caesium sulphide (Cs2S) (#136), NM calculation / r2SCAN+rVV10 / formation enthalpy: -1.12 eV per atom [lab value: Cs2S (Pnma): formation enthalpy -359.8 kJ/mol (single crystal, 298 K)]
Na2CuBe3P3 (#160) / r2SCAN+rVV10 / shear modulus G: 41.7 GPa / modulus of elasticity: 103 GPa
ScZr2S4 (#10) / r2SCAN / planar-surface αs: 48 % / localised surface plasmon Q factor (−ε1/ε2) for 633 nm light: 0.76 / optical reflectivity at a wavelength of 633 nm: 53 % / visible light transmission (VLT) at 10 nm film thickness: 73 % / difference in reflectivity between polarization directions at a wavelength of 633 nm: 16 points / mean imaginary relative permittivity ε″ due to interband transitions in the 800–2500 nm range: 10.5
KMgBi (#129), (100) surface plane, 12.2 Å slab / PBE / CBM depth below vacuum: 3.08 eV
UCoB4 (#55), NM calculation / r2SCAN / formation enthalpy: -0.46 eV per atom
PaON (Pnma), no spin / r2SCAN+rVV10 / volumetric mass density: 11.63 g/cc / E_coh per atom: 7.73 eV per atom
CaInBr3 (Cmcm) / r2SCAN+rVV10, averaged at 300 K / average effective mass of holes: 1.65 m_e
Janus PtSSe (P3m1), sheet, 2 layers / PBE+D3(BJ) / cleavage energy Ecl: 0.71 J/m2
NaBi5S8 (C2/m) / HSE06 / theoretical energy band gap: 1.42 eV
AgCuAl2 (#225) / PBEsol / lowest optical phonon frequency at Γ (imaginary shown as negative): 93.83 cm⁻¹
RbSeCN (#8) / HSE06 / theoretical energy band gap: 4.78 eV
La4O4Se3 (#38) / Boltzmann equation in r2SCAN / mean phonon thermal conductivity at 300 K calculated with the r2SCAN functional: 4.5 W/(m·K)
Sc5InN6 (C2/m), neutral N vacancy (next to 1 In and 5 Sc), 36-atom cell, from the pure elements / PET-OMAD-S (machine-learned potential) / defect formation enthalpy ΔHf: 2.95 eV
sodium tantalum oxide (NaTaO3) (#148) / r2SCAN / formation enthalpy: -2.87 eV per atom [lab value: NaTaO3 (orthorhombic perovskite, Pnma): formation enthalpy -1378 kJ/mol (powder, 298 K, oxide melt solution calorimetry with thermochemical cycle)]
hafnium dioxide (HfO2) (#164), freestanding sheet, 3 layers thick / LDA / cleavage energy Ecl: 0.11 J/m2
BaSi3 (#194), wavelength: 633, thickness: 10 / PBE / CIELAB chroma C*ab: 3 / planar-surface αs: 45 % / spectral width of the hyperbolic region: 0.65 eV / difference in reflectivity between polarization directions at a wavelength of 633 nm: 27 points
CaPt2Zn2 (#139) / r2SCAN / formation enthalpy: -0.76 eV per atom
perovskite potassium tantalum oxide, temperature: 300, carriers: electrons, doping: 19 / r2SCAN's bands with HSE06's correction to the gap (without spin-orbit coupling) / theoretical electronic band gap of the bands employed: 3.58 eV
B4 zinc(II) oxide / r2SCAN / volumetric mass density: 5.70 g/cc / energy relative to competing phases: -968 meV/atom [lab value: density 5.66 g/cm³ (zincite, 293 K)]
hcp elemental silver (#194) / rSCAN / cell volume per atom: 17.3 Å^3/atom [lab value: volume 17.81 Å³/atom (diffraction)]
barium hydride iodide (BaHI) (#129) / r2SCAN+rVV10 / theoretical smallest direct band-gap energy Eg,dir: 3.05 eV
Ti2TaPd (#123) / r2SCAN / cell volume per atom: 16.4 Å^3/atom
NiAgRu2 (#123) / PBE / electronic DOS in a window of about ±0.2 eV centered on the Fermi energy: 1.286 states/eV per atom / mean magnitude of the group velocity on the Fermi surface: 3.184 10⁵ m/s
Bi3Fe5O12 (Ia-3d) / r2SCAN+U / formation enthalpy: -1.57 eV per atom